DFT results

With r²SCAN+rVV10 shifted to the HSE06 gap, we obtain for monoclinic Np2ScNa3Se6 (space group C2/m) a theoretical absorption threshold measured from the band-gap energy of 0.35 eV, an absorption threshold for vertical transitions at α = 10 μm⁻¹ of 1.85 eV, an absorption coefficient at 589 nm from direct transitions of 19 per μm and an ideal solar cell efficiency for a 0.5 μm thick absorber with direct absorption only of 21.5 %.

With HSE, we obtain for Se on Si's site in diamond cubic Si (space group Fd-3m) (remark: shallow levels aren't counted) a highest thermodynamically stable charge state of 2 e and a minimum stable charge of 0 e.

With HSE, we obtain for Li8Sr3Ca3Si4N12 (space group P1) a theoretical smallest valence-to-conduction band separation at the same k-point of 3.97 eV and a theoretical energy gap including spin-orbit interaction of 3.87 eV.

Calculations on monoclinic AgTi4Si4 (space group C2/m) with r²SCAN yield a d_NN(Si–Si) of 2.33 Å, a first-neighbor distance r(Ag–Si) of 2.45 Å and a first-neighbor distance r(Ti–Si) of 2.54 Å.

With the Boltzmann equation for a metal (on r²SCAN's electron-phonon coupling, with PBEsol's spin-orbit correction), we obtain for VWMo (space group P3m1) (spin-orbit: if heavy) a phonon-limited electrical resistivity at 300 K (r2SCAN, including any spin-orbit correction) of 5.39 μΩ-cm, a phonon-limited resistivity at 300 K along the most conductive direction (r2SCAN, with any spin-orbit correction) of 4.62 μΩ-cm, a resistivity anisotropy ρ_max/ρ_min (r2SCAN, with any spin-orbit correction) of 1.27, an electron λ_mfp (300 K, r2SCAN, any SOC correction applied) of 17.1 nm, a r2SCAN Drude scattering time τ of electrons at 300 K, including any SOC correction of 21.1 fs and a r2SCAN resistivity of a square wire of width 8 nm at 300 K, including any spin-orbit correction of 11.3 μΩ-cm.

Calculations on tetragonal Pd14CrTe (space group P4/mmm) with r²SCAN yield an unsigned on-site spin magnetic moment (Cr, w/ SOC) of 3.39 μ_B and a total m_s (with SOC) of 2.82 μB per formula unit.

Calculations on YAl2CNO (space group R-3m) with GGA-PBEsol yield a lowest optical phonon frequency at Γ (imaginary shown as negative) of 91.25 1/cm.

Calculations on KPb2CrBr8 (space group P2/m) with r²SCAN+U+rVV10 yield a volume per atom of 33.0 Å³ per atom.

With HSE, we obtain for monoclinic Zn2BO4H (space group P2_1) a theoretical smallest valence-to-conduction band separation at the same k-point of 5.17 eV and a theoretical energy gap including spin-orbit interaction of 4.98 eV. When it is measured, the band gap is 5.33 eV (powder, 295 K, diffuse reflectance).

With r²SCAN, we obtain for triclinic Zr2Ba5N6 (space group P-1) a mean Ba Bader volume of 27.2 Å3, a mean Zr Bader volume of 13.3 Å3 and a mean N Bader volume of 20.2 Å3.

Calculations on Mg4CdS5 (space group I-4m2) with r²SCAN yield a G-modulus of 20 GPa and a Young's modulus of elasticity of 54 GPa.

With HSE06 + spin-orbit coupling, we obtain for electrons in the conduction band of orthorhombic Be2BO4H (space group Pbca) a Seebeck coefficient (1e+18 cm⁻³ doping, 300 K) of -418 μV/K, a Seebeck coefficient (1e+19 cm⁻³ doping, 300 K) of -224 μV/K and a Seebeck coefficient (1e+20 cm⁻³ doping, 300 K) of -68 μV/K.